tetragonal Mg5Ag4Ge (space group P4/mmm) by r2SCAN → DOS at E_F 0.28 per eV per atom
trigonal Sc2Ge2O5 (space group P-3m1) by HSE06 → calculated minimum direct band gap 1.596 eV, median optical transition energy 5.858 eV
TaP(001)/cubic GeTe(100) by r²SCAN+rVV10 → minimum interfacial distance 2.46 Å
tetragonal CrAl3 (space group I4/mmm) by r2SCAN → electric field gradient V_zz at Cr -1.98 ×10²¹ V/m², EFG asymmetry parameter η at the Cr site 0.00, unsigned quadrupole coupling constant (QCC) of Cr 7.17 MHz, position of the highest-frequency peak in the chromium NQR spectrum 3.59 MHz
hexagonal Sc3Ti4 (space group P6_3/m) by r2SCAN → bulk modulus 75 GPa
InS(010)/Zn3P2(101) by r²SCAN+rVV10 → W_sep 0.66 J/m^2, minimum interfacial distance 2.33 Å
Ti2Pd2SiGe (space group P21/m), at 8 GPa by r2SCAN (remark: doubtful: the average over energy may be far from the value at the Fermi level itself, and can even change the other way) → density of states within about 0.4 eV of the Fermi energy 0.375 states/eV per atom
GaN(0001) contacted by ZrGa by r2SCAN → specific interfacial energy 0.50 J/m^2
InRhO3 perovskite, mobile holes (h⁺) by HSE06 + spin-orbit coupling → (S²σ/τ)_max at T = 300 K 27 ×10¹⁰ W/(m K² s), (S²σ/τ)_max at T = 600 K 42 ×10¹⁰ W/(m K² s), (S²σ/τ)_max at T = 900 K 47 ×10¹⁰ W/(m K² s)
orthorhombic Pr4O4(PO4)Cl (space group Pmn2_1) by r2SCAN → ⟨V_Bader⟩(Pr) 18.2 Å3, ⟨V_Bader⟩(P) 2.8 Å3, ⟨V_Bader⟩(O) 14.7 Å3, ⟨V_Bader⟩(Cl) 32.2 Å3
Ba2GeP2 (space group P21/c) by r2SCAN → rigidity modulus 24 GPa, modulus of elasticity 61 GPa
tetragonal SrSnP (space group P4/nmm) by r²SCAN+rVV10 → number of electrons in occupied 5s states per Sn atom 1.5, occupied Sn 5s band center relative to the Fermi level -7.30 eV, number of electrons in occupied 5p states per Sn atom 2.5, number of electrons in occupied 3p states per P atom 4.5, occupied P 3p band center relative to the Fermi level -2.05 eV
triclinic KCmCl4 (space group P-1) by r²SCAN+rVV10 → maximum local spin magnetic moment μ_spin within a sphere 6.66 μB
tetragonal GaO (space group P4_12_12), oxygen-site nitrogen by r²SCAN with HSE06 band edges (remark: further charges may be stable) → emission linewidth at 300 K for electron capture by the 0 charge state 0.53 eV
rhombohedral Ga6AlP6As (space group R3m), at 2 gigapascals by GFN1-xTB (tight binding) → volume 21.9 A^3/atom
triclinic C12H14N4O3 (space group P-1) by r²SCAN+rVV10 → electron density-of-states effective mass 8.3 m₀, N_C (300 K) 6e+20 cm^-3, energy distance from the lowest conduction band to the next 0.02 eV, valence-band hole effective mass 19 m₀, m_h* (DOS) 12 m₀, effective density of states at the valence band edge at 300 K 1e+21 cm^-3
monoclinic BaB2S4 (space group P2_1/c) by r2SCAN → phonon contribution to the Helmholtz free energy (T = 50 K) 63 meV/atom, phonon contribution to the Helmholtz free energy (T = 100 K) 60 meV/atom, phonon contribution to the Helmholtz free energy (T = 200 K) 48 meV/atom, phonon contribution to the Helmholtz free energy (T = 298 K) 29 meV/atom, phonon contribution to the Helmholtz free energy (T = 600 K) -68 meV/atom, phonon contribution to the Helmholtz free energy (T = 1000 K) -252 meV/atom
tetragonal MgInAlTe4 (space group I-4), magnesium-site scandium, at the defect's most favorable μ limit by r²SCAN+rVV10 with HSE06 band edges → E_f(q = +1, E_F = E_VBM) -0.06 eV, E_f(q = 0, E_F = E_VBM) 1.61 eV, E_f(q = -1, E_F = E_VBM) 3.46 eV, E_f(q = -2, E_F = E_VBM) 5.78 eV, E_f(q = -3, E_F = E_VBM) 8.69 eV
C16 Zr2Ni by r2SCAN → absorption cross section per particle volume (C_abs/V) for a small sphere immersed in water, 400 to 700 nm 15 μm²/μm³, absorption cross section per particle volume (C_abs/V) for a small sphere immersed in water, 700 to 1350 nm 3.7 μm²/μm³
monoclinic Ba2ZnSi2O7 (space group C2/c) by r2SCAN → volume 14.9 A^3/atom; vs experiment: volume 14.81 Å³/atom (293 K, diffraction)
Zr5Ni2Pt (space group I4/mcm) by r2SCAN → N_4d(E_F) of Zr in states/(eV·Zr atom) 1.23, N_3d(E_F) of Ni in states/(eV·Ni atom) 0.65, N_5d(E_F) of Pt in states/(eV·Pt atom) 0.24
monoclinic LaY2Cu4Ga2 (space group C2/m) by r2SCAN → N_5d(E_F) of La in states/(eV·La atom) 1.46, N_4f(E_F) of La in states/(eV·La atom) 0.10, N_4d(E_F) of Y in states/(eV·Y atom) 1.13, N_3d(E_F) of Cu in states/(eV·Cu atom) 0.13, N_4s(E_F) of Ga in states/(eV·Ga atom) 0.027, N_4p(E_F) of Ga in states/(eV·Ga atom) 0.68
hexagonal CaNiO3 (space group P6_3mc) by G0W0+BSE → lowest dipole-allowed exciton energy 2.841 eV
hexagonal Cr2GaC (space group P6_3/mmc), temperature: 600 K by r2SCAN (remark: metallic, and in good metals electrons carry most of the heat; the lattice part leaves out scattering by electrons, so may be too high) → lattice contribution to the thermal conductivity parallel to a 7.2 W/mK, b-axis lattice thermal conductivity 7.2 W/mK, κ_ph ∥ c 4.6 W/mK